| crystal | symmetry | system | experimental value | method | remark | result |
|---|---|---|---|---|---|---|
| tetragonal Sn2Cu2Ce | No. 129 | - | - | DFT-r2SCAN | - | electrons per atom (filled shells, Ce 5d) 2.2; band centre from the Fermi level (filled shells, Ce 5d) -2.31 eV; electrons per atom (filled shells, Ce 4f) 1.2; band centre from the Fermi level (filled shells, Ce 4f) -0.47 eV; electrons per atom (filled shells, Cu 3d) 9.7; band centre from the Fermi level (filled shells, Cu 3d) -3.35 eV |
| Cd2CoO4 | P21/c | - | - | r²SCAN+U | - | electron density of states mass 2.4 m_e; effective density of conduction states at 300 K 9.4e+19 per cm³; distance to the next conduction band of its spin 0.00 eV; hole mass 2.9 m_e; hole density of states mass 3.4 m_e; effective density of valence states at 300 K 1.6e+20 per cm³ |
| monoclinic Sc3RbK2Se6 | No. 8 | - | - | mBJ | - | hole mass (harmonic mean over directions) 0.599 m_e |
| hexagonal Pt6TiGe6 | No. 191 | - | - | DFT-HSE06 | - | density of states within about 0.4 eV of the Fermi level 0.397 states/eV per atom; spin polarisation near the Fermi level 18.36 %; largest spin moment on one atom 1.250 μB |
| C16H14Cu2I2S2 | P-1 | - | - | r²SCAN+rVV10 | - | formation energy 0.04 eV/atom |
| orthorhombic Ag2Rh2La3Ge4 | No. 71 | - | - | DFT-r2SCAN | - | reflectance (450 nm) 41 %; reflectance (550 nm) 45 %; reflectance (633 nm) 45 %; reflectance (650 nm) 46 % |
| CoGeTe | Pbca | - | - | DFT-r2SCAN | - | field gradient Vzz (Co) -1.35 ×10²¹ V/m²; field gradient's asymmetry (Co) 0.89; quadrupole coupling size (Co) 13.7 MHz; highest NQR line (Co) 2.69 MHz; field gradient Vzz (Ge) -20.6 ×10²¹ V/m²; field gradient's asymmetry (Ge) 0.19 |
| tetragonal Zn2VTi3 | No. 123 | - | - | DFT-r2SCAN | - | electrons per atom (filled shells, Ti 3d) 3.1; band centre from the Fermi level (filled shells, Ti 3d) -1.41 eV; electrons per atom (filled shells, V 3d) 3.9; band centre from the Fermi level (filled shells, V 3d) -1.68 eV; electrons per atom (filled shells, Zn 3d) 9.9; band centre from the Fermi level (filled shells, Zn 3d) -7.23 eV |
| tetragonal TaAlO4 | No. 109 | native oxygen interstitial, in the growth that favours it most | - | r²SCAN with HSE06 band edges | further charges may be stable | formation energy with Fermi level in mid gap 3.49 eV |
| InP/Cd0.0625Mg0.9375Se on InP(110) | - | - | - | HSE06 + spin-orbit coupling | this method failed a lab check: barrier for electrons | electron barrier from the first layer into the second 0.675 eV |
| monoclinic Bi2S3 | No. 11 | - | - | DFT-HSE06 | - | onset of strong absorption (10 per μm) 2.458 eV; reflectance at 589 nm 34.80 %; refractive index at 589 nm 3.876; extinction coefficient at 589 nm 0.064; refractive index at 193 nm 0.973; extinction coefficient at 193 nm 1.733 |
| triclinic RuLaBa2O6 | No. 2 | at 16 GPa | RuLaBa2O6 (P-1) at ambient pressure: volume = 15.59 Å³/atom (diffraction) | DFT-r2SCAN | not the ground state | volume 14.2 Å³/atom |